Fe3W3C (Fd-3m, 112 atoms per cell) | measured | unit cell volume 1363 Å³
LaCu2Mg (ZrPt2Al type, P63/mmc, Z = 2) | measured | unit cell volume 167.6 Å³
Pr2O2Se (hexagonal La2O3 type, P-3m1, 5 atoms per cell) | measured | unit cell volume 97.86 Å³
K3As (hexagonal, P63/mmc, 8 atoms per cell) | measured | unit cell volume 297.8 Å³
ThMn2Si2 (ThCr2Si2 type, I4/mmm, Z = 2, X-ray diffraction) | measured | unit cell volume 169.7 Å³
BaEr2CuO5 (Pnma, 36 atoms per cell, diffraction) | measured | unit cell volume 482.5 Å³
Ga3PO7 (R3m, hexagonal axes, Z = 3, single crystal, 293 K, single-crystal X-ray diffraction) | measured | unit cell volume 364.9 Å³
LiIO3 (P63, 10 atoms per cell, diffraction) | measured | unit cell volume 134.4 Å³
H10C2S2I2N4O (Pccn, 84 atoms per cell, 120 K, diffraction) | measured | unit cell volume 1114 Å³
ZrV2 (hexagonal, P63/mmc, Z = 4) | measured | unit cell volume 209.8 Å³
Sr3Sb4S9 (Pna21, Z = 4, diffraction) | measured | unit cell volume 1627 Å³
CeB4 (tetragonal, P4/mbm, 20 atoms per cell) | measured | unit cell volume 212.4 Å³
GdMgNi4 (F-43m, Z = 4, powder X-ray diffraction) | measured | unit cell volume 348.5 Å³
LaGe (Cmcm, 16 atoms per cell, diffraction) | measured | unit cell volume 423.3 Å³
HfRuSi (P-62m, 9 atoms per cell) | measured | unit cell volume 139.3 Å³
CuS (covellite, P63/mmc, 12 atoms per cell, 298 K, X-ray diffraction) | measured | unit cell volume 203.5 Å³
SrB6 (cubic hexaboride, Pm-3m, 7 atoms per cell) | measured | unit cell volume 73.56 Å³
CuC2N4H8Cl2 (C2/c, Z = 8, 298 K, diffraction) | measured | unit cell volume 1586 Å³
InTe (NaCl type, Fm-3m, Z = 4, made at high pressure and temperature) | measured | unit cell volume 233.7 Å³
Mg2VO4 (spinel, Fd-3m, Z = 8) | measured | unit cell volume 584.3 Å³
LaCu2 (P6/mmm, 3 atoms per cell, diffraction) | measured | unit cell volume 62.44 Å³
NiSb2O6 (tetragonal trirutile, P42/mnm, 18 atoms per cell, powder X-ray diffraction) | measured | unit cell volume 198.7 Å³
V2O3 (corundum, R-3c, hexagonal axes, Z = 6, 298 K) | measured | unit cell volume 297.4 Å³
CoU (CoU type, I213, 16 atoms per cell) | measured | unit cell volume 256.8 Å³